Calculated properties

Q: What does HSE06+D3 give for gallium phosphide?
A: The magnetic moment per atom is 0.00 μB/atom.

Q: What does HSE06+D3 give for orthorhombic ordered W0.5Mo0.5S2 [Pmma]?
A: The magnetic moment per atom is 0.00 μB/atom.

Q: What does HSE06 give for Co2Pd4Ni5 [C2/m] (remark: doubtful: the cells may be in different spin or electronic states, so their differences needn't come from the stated change)?
A: The magnetic moment per atom is 0.93 μB/atom.

Measurements on Ir2Nd (Fd-3m) find a saturation moment per atom of 0.49 μB (cubic Laves).
Task: estimate the PBEsol+SOC result for cubic Ir2Nd [Fd-3m].
Answer: magnetic moment per atom 0.98 μB/atom

Task: estimate the r2SCAN+rVV10 result for triclinic CrCd3Hg8Te12 [P1] (remark: the magnetic order is undecided).
Answer: magnetic moment per atom 0.17 μB/atom

Task: estimate the r2SCAN result for tetragonal Co4MnTaTi2 [P4/mmm].
Answer: magnetic moment per atom 0.96 μB/atom

Task: estimate the rev-vdW-DF2 result for trigonal BiPbBaAsF4 [P3m1].
Answer: magnetic moment per atom 0.00 μB/atom

Q: What does r2SCAN+U give for CrWO4 [P21/c]?
A: The magnetic moment per atom is 0.67 μB/atom.

Q: What does r2SCAN+rVV10 give for orthorhombic ZnCu2As2 [Cmcm]?
A: The magnetic moment per atom is 0.00 μB/atom.

Task: estimate the r2SCAN result for hexagonal Cu3Mn [P63/mmc].
Answer: magnetic moment per atom 0.00 μB/atom

Q: What does PBEsol give for the (11-20) trigonal Ni3PdPt2 surface [P3m1] (5.3 Å film)?
A: The magnetic moment per atom is 0.56 μB/atom.

Task: estimate the r2SCAN result for orthorhombic OsMo2Ta3 [Cmmm].
Answer: magnetic moment per atom 0.00 μB/atom

Task: estimate the r2SCAN result for MgCuSn [F-43m].
Answer: magnetic moment per atom 0.00 μB/atom

Q: What does r2SCAN give for La6RhIn2 [P-62m]?
A: The magnetic moment per atom is 0.00 μB/atom.

Task: estimate the r2SCAN result for orthorhombic cobalt arsenide [Pnma].
Answer: magnetic moment per atom 0.17 μB/atom

Q: What does r2SCAN give for trigonal Eu2O2Cl [P-3m1]?
A: The magnetic moment per atom is 2.60 μB/atom.

Q: What does r2SCAN give for monoclinic GaFe3Mn [P21/m]?
A: The magnetic moment per atom is 2.22 μB/atom.

Q: What does optB86b-vdW give for hexagonal lithium borocarbide [P63/mmc]?
A: The magnetic moment per atom is 0.00 μB/atom.

Task: estimate the r2SCAN+U+rVV10 result for MnH2P3O10·2H2O [P2/c].
Answer: magnetic moment per atom 0.00 μB/atom

Q: What does r2SCAN+rVV10 give for tetragonal Sc5Te4 [I4/m]?
A: The magnetic moment per atom is 0.47 μB/atom.

Q: What does r2SCAN give for tetragonal Zn17Ag10Ta10Ge4 [P4/m]?
A: The magnetic moment per atom is 0.00 μB/atom.

Task: estimate the rVV10+SOC result for IrNi5 [P-62m] (at 16 GPa).
Answer: magnetic moment per atom 0.50 μB/atom

Q: What does vdW-DF2 give for trigonal Al3PdCo2 [P-3m1]?
A: The magnetic moment per atom is 0.22 μB/atom.

Q: What does r2SCAN give for cubic Co2Ta [Fd-3m]?
A: The magnetic moment per atom is 1.04 μB/atom.

Q: What does r2SCAN give for tetragonal PtRh9Co2 [P4/mmm]?
A: The magnetic moment per atom is 0.00 μB/atom.

Task: estimate the r2SCAN result for orthorhombic Ga2InLuO6 [Pbca].
Answer: magnetic moment per atom 0.00 μB/atom

Task: estimate the r2SCAN result for InBO3 [C2].
Answer: magnetic moment per atom 0.00 μB/atom

Q: What does HSE06 give for Ti3Au2In [P4/mmm] (at 4 GPa) (remark: doubtful)?
A: The magnetic moment per atom is 0.46 μB/atom.

Task: estimate the r2SCAN+rVV10 result for monoclinic Gd2CaPo4 [P2/m].
Answer: magnetic moment per atom 0.00 μB/atom

Q: What does r2SCAN give for spinel magnesium thiochromite?
A: The magnetic moment per atom is 0.86 μB/atom.

When unstrained FeCo2Si (L2_1 Heusler, Fm-3m) is measured, the saturation moment per atom is 1.492 μB (5 K, SQUID magnetometry).
Q: What does LDA give for FeCo2Si [P4/mmm] (on the lattice of FeCo2Ga)?
A: The magnetic moment per atom is 1.26 μB/atom.

Task: estimate the r2SCAN+rVV10 result for monoclinic UPb2Na3Se6 [C2/m].
Answer: magnetic moment per atom 0.00 μB/atom